{"formula": "La₄BiPTe₂", "sg": "P2/m", "xc": "r2SCAN+rVV10", "elastic constant (C44) [GPa]": 51.9, "elastic constant (C55) [GPa]": 49.6, "elastic constant (C66) [GPa]": 36.0, "elastic constant (C15) [GPa]": -21.2, "elastic constant (C25) [GPa]": 22.0, "elastic constant (C35) [GPa]": -0.9}
{"formula": "glassy Al₂O₃–Y₂O₃ (69 mol% Al₂O₃, 31 mol% Y₂O₃)", "xc": "r2SCAN+rVV10", "remark": "a learned potential made the glass; this method failed its lab check; its conductivities tend to be low", "Allen-Feldman thermal conductivity (600 K) [W/(m K)]": 1.30}
{"formula": "Sc0.5Mn0.5B2", "sg": "P6/mmm", "case": "random alloy", "xc": "r2SCAN", "formation energy [eV per atom]": -0.59}
{"formula": "LaLi₃Al₂", "sg": "P6/mmm", "case": "uniaxially strained by +1% along [11-20], zero transverse strain", "xc": "SOGGA", "remark": "doubtful: the cells may differ in a second way, such as a distortion that only some of them made, so their differences needn't come from the stated change", "density of states within about 0.2 eV of the Fermi level [states/eV per atom]": 0.716}
{"formula": "cobaltous thiocyanate", "sg": "C2/m", "xc": "GW (G0W0@r2SCAN)", "calculated band gap [eV]": 1.06, "measured": "band gap 3.2 eV (powder, diffuse reflectance)"}
{"formula": "LaSiBO₅", "sg": "P3₁", "xc": "r2SCAN", "remark": "signs depend on the cell's orientation", "second-harmonic coefficient (d11) [pm/V]": 0.74, "second-harmonic coefficient (d33) [pm/V]": -0.64, "second-harmonic coefficient (d31) [pm/V]": 0.35, "second-harmonic coefficient (d22) [pm/V]": 0.30}
{"formula": "Hf₆AlBi₂", "sg": "P-62m", "xc": "r2SCAN", "electrons per atom (filled shells, Bi 6p)": 3.6, "band centre from the Fermi level (filled shells, Bi 6p) [eV]": -3.85}
{"formula": "MnCoB", "sg": "Pmma", "xc": "r2SCAN", "density [g/cm³]": 7.45, "energy above competing phases [meV/atom]": -54, "cohesive energy [eV/atom]": 5.09, "states at Fermi level [per eV per atom]": 0.34}
{"formula": "La2Rh2Ir5", "sg": "R-3m", "xc": "r2SCAN", "interband ε2 (0.5 eV)": 119, "interband ε2 (0.75 eV)": 62, "interband ε2 (1 eV)": 48, "interband ε2 (1.25 eV)": 42, "interband ε2 (1.5 eV)": 45, "interband ε2 (2 eV)": 32}
{"formula": "CaSbO₂I", "sg": "P2₁/m", "xc": "r2SCAN", "hole mass (along [10−1]) [m_e]": 0.63, "hole mass (along b) [m_e]": 0.99, "hole mass (along [101]) [m_e]": 2.0}
{"formula": "Ca₃Ga₃Si", "sg": "C2/m", "xc": "r2SCAN", "resistivity times mean free path along worst axis [×10⁻¹⁶ Ω m²]": 54.4}
{"formula": "strontium niobium oxynitride", "sg": "Ima2", "case": "p-type carriers", "xc": "HSE06 + SOC", "Seebeck coefficient at 300 K (doping 1e+18 per cm³) [μV/K]": 666, "Seebeck coefficient at 300 K (doping 1e+19 per cm³) [μV/K]": 468, "Seebeck coefficient at 300 K (doping 1e+20 per cm³) [μV/K]": 273, "Seebeck coefficient at 300 K (doping 1e+21 per cm³) [μV/K]": 104}
{"formula": "silicon(IV) selenide", "sg": "Ibam", "xc": "r2SCAN", "density [g/cm³]": 3.37, "energy above competing phases [meV/atom]": 9, "cohesive energy [eV/atom]": 3.76, "measured": "density 3.65 g/cm³; SiSe2 (phase not stated): cohesive energy 3.61 eV per atom (heats of formation)"}
{"formula": "I-42d AgInTe₂(001)/F-43m AgI(100) stack, coincidence cell 2", "xc": "HSE06", "remark": "not checked against measurements", "valence offset (film less substrate) [eV]": 0.37, "conduction offset (film less substrate) [eV]": -1.10}
{"formula": "ordered Mg₀.₅Zn₀.₅Ni₂", "sg": "F-43m", "xc": "r2SCAN", "interband ε2 (3 eV)": 8.3, "interband ε2 (5 eV)": 7.2}
{"formula": "Sc₃AgAu₂", "sg": "P4/mmm", "xc": "r2SCAN", "mean Bader charge (Sc) [e]": 1.62, "mean Bader charge (Ag) [e]": -1.42, "mean Bader charge (Au) [e]": -1.73}
{"formula": "GeIrSe₄", "sg": "C2/m", "xc": "r2SCAN+rVV10", "shear modulus [GPa]": 17.9, "Young's modulus [GPa]": 48.1, "Poisson ratio": 0.34, "density [g/cm³]": 7.41, "hydrostatic bulk modulus [GPa]": 42.6, "universal anisotropy index": 9.3}
{"formula": "alpha-stannous sulfide", "sg": "Pnma", "case": "native tin interstitial (Snᵢ), optimal growth conditions for forming the defect", "xc": "r2SCAN+rVV10 with HSE06 band edges", "formation energy with Fermi level in mid gap [eV]": 2.51}
{"formula": "Sc₆InAs₂Te₃", "sg": "C2/m", "xc": "r2SCAN", "states at the Fermi level per eV per atom of its element (Sc 3d)": 0.63, "states at the Fermi level per eV per atom of its element (In 5s)": 0.004, "states at the Fermi level per eV per atom of its element (In 5p)": 0.43, "states at the Fermi level per eV per atom of its element (As 4s)": 0.003, "states at the Fermi level per eV per atom of its element (As 4p)": 0.043, "states at the Fermi level per eV per atom of its element (Te 5s)": 0.003}
{"formula": "MoSi2-type Ti2Pd", "sg": "I4/mmm", "xc": "r2SCAN", "plasma frequency [eV]": 4.60, "rms Fermi velocity [×10⁵ m/s]": 4.74, "resistivity times mean free path [×10⁻¹⁶ Ω m²]": 11.2, "lowest plasma frequency [eV]": 3.98, "highest plasma frequency [eV]": 4.88, "resistivity times mean free path along best axis [×10⁻¹⁶ Ω m²]": 10.1}
{"formula": "Y₂MnInC", "sg": "P4/mmm", "xc": "r2SCAN", "electrons per atom (filled shells, In 5p)": 2.5, "band centre from the Fermi level (filled shells, In 5p) [eV]": -1.76, "electrons per atom (filled shells, C 2p)": 3.5, "band centre from the Fermi level (filled shells, C 2p) [eV]": -2.73}
{"formula": "Sc₆RhZn₅", "sg": "Cmmm", "xc": "r2SCAN", "bulk modulus [GPa]": 90}
{"formula": "Sr₅FeTi₄O₁₅", "sg": "C2/m", "xc": "r2SCAN+U", "hole mass (at 20° from the normal to the ab plane) [m_e]": 1.7, "hole mass (along b) [m_e]": 1.8, "hole mass (at 20° from a) [m_e]": 18}
{"formula": "AuGaS₂", "sg": "Cc", "case": "at T = 300 K", "xc": "r2SCAN", "median free path (heat carriers) [nm]": 70, "median speed (heat carriers) [km/s]": 1.6, "median lifetime (heat carriers) [ps]": 35}
{"formula": "BaPt₄B₄", "sg": "I4/m", "xc": "r2SCAN", "mean Bader basin volume (Ba) [Å³]": 22.4, "mean Bader basin volume (Pt) [Å³]": 19.0, "mean Bader basin volume (B) [Å³]": 7.3}
{"formula": "Sr₃Ir₂Sb₃", "sg": "Cmcm", "xc": "r2SCAN+rVV10", "interband ε2 (0.5 eV)": 47, "interband ε2 (0.75 eV)": 22, "interband ε2 (1 eV)": 17, "interband ε2 (1.25 eV)": 13, "interband ε2 (1.5 eV)": 13, "interband ε2 (2 eV)": 10}
{"formula": "SrBiCuTe₃", "sg": "P2₁/m", "xc": "r2SCAN+rVV10", "elastic constant (C46) [GPa]": 0.9}
{"formula": "RbBi₂", "sg": "Fd-3m", "xc": "r2SCAN+D4", "volume [Å³ per atom]": 36.7}
{"formula": "MgSnTeO₆", "sg": "P-31c", "case": "at T = 300 K", "xc": "r2SCAN", "median free path (heat carriers) [nm]": 86, "median speed (heat carriers) [km/s]": 3.9, "median lifetime (heat carriers) [ps]": 21}
{"formula": "GeIrS", "sg": "P21/c", "xc": "r2SCAN", "rms displacement along one axis at 0 K (Ge) [Å]": 0.035, "rms displacement along one axis at 0 K (Ir) [Å]": 0.026, "rms displacement along one axis at 0 K (S) [Å]": 0.043}
{"formula": "CoNi₂Ir", "sg": "P2/m", "xc": "r2SCAN", "calculated band gap with spin-orbit coupling [eV]": 0.00}
{"formula": "TaMoN", "sg": "P4/nmm", "case": "substitutional magnesium on the molybdenum site (Mg_Mo), on 1 of 8 sublattice sites", "xc": "HSE06", "substitution energy [eV]": 2.00}